Simulation summary

[PBEsol+DMFT at 600 K with a fixed double counting] Fe8Ge in I4/mmm: magnetic ions' share of the states at the poorer edge of the gap by DMFT, taken as 0 if there is no gap or a wide band sets it = 0.00 %, electronic heat capacity coefficient by DMFT = 228.6 mJ/(mol K²)
[PBEsol+DMFT] NiAg7 in Fm-3m: electronic heat capacity coefficient γ = 8.936 mJ/(mol K²)
[r2SCAN] orthorhombic Y-Ni-Al compound Y₃Ni₅Al₁₉ in Cmcm: energy above hull = 7 meV/atom, cohesive energy = 4.38 eV/atom, states at Fermi level = 0.26 per eV per atom, unenhanced Sommerfeld coefficient = 16.2 mJ/(mol K²), density = 4.12 g/cm³
[r2SCAN] orthorhombic Ru-Rh compound RuRh₃ in Pmmm: lowest optical phonon at the zone centre (negative if imaginary) = 148.2 cm⁻¹, mean linear thermal expansion coefficient at 300 K = 7.913 10⁻⁶/K, mean Grüneisen parameter at 300 K = 2.397, heat capacity at constant pressure at 300 K = 98.72 J/(mol K), entropy at 298.15 K = 124.80 J/(mol K)
[r2SCAN] tetragonal Ta-Pd-Cu compound Ta₂Pd₉Cu in P4/mmm: energy above hull = 1 meV/atom, cohesive energy = 5.11 eV/atom, states at Fermi level = 0.25 per eV per atom, unenhanced Sommerfeld coefficient = 7.2 mJ/(mol K²), density = 12.84 g/cm³, formation energy with spin-orbit coupling = -0.385 eV/atom
[r2SCAN, harmonic, at constant volume] cubic La-Al compound La₃Al in Pm3̄m: harmonic heat capacity at 298 K by r2SCAN = 98.0 J/(mol K)
[PBEsol+DMFT] tetragonal CaNiC (calcium nickel carbide) in P4₂/mmc: electronic heat capacity coefficient γ = 2.832 mJ/(mol K²)
[r2SCAN] hexagonal Lu₂O₃: isochoric heat capacity (50 K) = 23.0 J/(mol K), isochoric heat capacity (100 K) = 49.0 J/(mol K), isochoric heat capacity (200 K) = 83.5 J/(mol K), isochoric heat capacity (298 K) = 101.0 J/(mol K), isochoric heat capacity (600 K) = 117.5 J/(mol K), isochoric heat capacity (1000 K) = 122.0 J/(mol K) [expt.: Lu2O3 (Ia-3): heat capacity = 101.8 J/(mol K) (298.15 K, evaluated compilation)]